Calculated properties

[r²SCAN] Au3Cu4YO12 [#204]: computed energy band gap = 0.6 eV
[BLYP] Cu4O3 [I41/amd]: average volume per atom = 13 A^3/atom; vs measured: volume = 12.09 Å³/atom (diffraction)
[r²SCAN] Ti4C2S [#63]: N(EF) = 0.55 per eV per atom
[r²SCAN] RbGe3NbO9 [#188]: energy above hull (E_hull) = 10 meV atom⁻¹, cohesive energy (E_coh) = 5.32 eV atom⁻¹, ρ = 4.05 g/cc
[r²SCAN] AlSr3N3 [#176], at T = 300 K: median free path of the heat carriers = 47 nm, κ-weighted median phonon speed = 2.9 km/s, thermal-conductivity-weighted median phonon lifetime = 15 ps
[r2SCAN+rVV10] Cs3BaCd2Cl9 [P-3m1]: mean Bader charge on cesium atoms = 0.89 e, mean Bader charge on barium atoms = 1.58 e, mean Bader charge on cadmium atoms = 1.24 e, mean Bader charge on chlorine atoms = -0.75 e
[r²SCAN] Ga4Au4Y3 [#71]: width of the photon-energy range with hyperbolic dispersion = 0.00 eV, mean interband ε″ (800–2500 nm) = 36
[r²SCAN] Y5Ge2Sb [I4/mcm]: 4d-projected electron count per Y site in the occupied bands = 2.0, Y 4d-band center vs. EF (occupied states) = -1.86 eV, 4s-projected electron count per Ge site in the occupied bands = 1.4, Ge 4s-band center vs. EF (occupied states) = -8.47 eV, 4p-projected electron count per Ge site in the occupied bands = 3.2, Ge 4p-band center vs. EF (occupied states) = -2.25 eV
[LDA (VWN)] Nb5Ti [#12]: density of states N(E) averaged over approximately EF ± 0.2 eV = 1.582 states/eV per atom
[r²SCAN] SbP4O12 [P21]: average volume per atom = 13 A^3/atom
[r2SCAN+rVV10] C11H7ClN4O [P-1]: elastic stiffness C11 = 21.8 GPa, elastic stiffness C12 = 11.2 GPa, elastic stiffness C13 = 11.1 GPa, elastic stiffness C22 = 14.7 GPa, elastic stiffness C23 = 13.3 GPa, elastic stiffness C33 = 36.6 GPa
[r2SCAN+rVV10] Pd3NbTe3 [#62]: ρ = 8.60 g/cc, energy relative to competing phases = 65 meV atom⁻¹, cohesive energy (E_coh) = 4.34 eV atom⁻¹, density of states at the Fermi level = 0.31 per eV per atom